[r²SCAN+U] cubic FeAsO4 (F-43m): site magnetic moment (max.) = 3.83 μ_B, μ_0M_s = 0.00 T, energy change from FM to the most stable non-FM ordering = -33 meV per magnetic atom; vs measured: FeAsO4 (P21/c): ordered moment 4.01 μB (for Fe, 4.2 K, time-of-flight neutron powder diffraction)
[r²SCAN] Rb3MoN3 (Cmcm): site magnetic moment (max.) = 0.33 μ_B, μ_0M_s = 0.13 T
[r²SCAN+U] triclinic sodium iron oxide Na2FeO3 (P1): site magnetic moment (max.) = 3.81 μ_B, μ_0M_s = 0.23 T, energy change from FM to the most stable non-FM ordering = -14 meV per magnetic atom
[r²SCAN+rVV10] NiSO4·4H2O (P1) (remark: the magnetic order is undecided): site magnetic moment (max.) = 1.70 μ_B, μ_0M_s = 0.17 T, energy change from FM to the most stable non-FM ordering = 0.0 meV per magnetic atom
[r²SCAN+U] orthorhombic manganese fluoride Mn2F5 (Imma): site magnetic moment (max.) = 4.08 μ_B, μ_0M_s = 0.00 T, energy change from FM to the most stable non-FM ordering = -6 meV per magnetic atom
[r²SCAN] triclinic CsBaFe2O3N (P-1): site magnetic moment (max.) = 3.25 μ_B, μ_0M_s = 0.00 T, energy change from FM to the most stable non-FM ordering = -560 meV per magnetic atom
[r²SCAN] tetragonal Lu-Cr-Ga compound LuCr2Ga4 (I4/mmm): site magnetic moment (max.) = 3.08 μ_B, μ_0M_s = 0.00 T, modulus of the electron spin polarization P(EF) = 0.0 %, energy change from FM to the most stable non-FM ordering = -182 meV per magnetic atom
[GGA-PBE] gamma-LiFeO2: site magnetic moment (max.) = 3.55 μ_B, μ_0M_s = 0.00 T, energy change from FM to the most stable non-FM ordering = -192 meV per magnetic atom; vs measured: ordered moment 4.5 μB (tetragonal, for Fe, 77 K)
[r²SCAN] cubic zinc chromium selenide ZnCr2Se4 (Fd-3m): site magnetic moment (max.) = 2.92 μ_B, μ_0M_s = 0.48 T; vs measured: ordered moment 3.04 μB (for Cr, at 1.5 K, by neutron diffraction, on a powder), saturation moment per atom 0.8571 μB (spinel, 2 K, magnetisation)
[r²SCAN] orthorhombic NiPS (Pmn21) (remark: the magnetic order is undecided): site magnetic moment (max.) = 0.46 μ_B, μ_0M_s = 0.15 T, modulus of the electron spin polarization P(EF) = 9 %, energy change from FM to the most stable non-FM ordering = 2.8 meV per magnetic atom
[r²SCAN+rVV10] orthorhombic lithium manganese chloride Li2MnCl4 (Cmmm): site magnetic moment (max.) = 4.42 μ_B, μ_0M_s = 0.00 T, energy change from FM to the most stable non-FM ordering = -3.9 meV per magnetic atom
[r²SCAN] monoclinic rubidium manganese oxide RbMn3O6 (P2/m): site magnetic moment (max.) = 3.18 μ_B, μ_0M_s = 0.00 T, energy change from FM to the most stable non-FM ordering = -11 meV per magnetic atom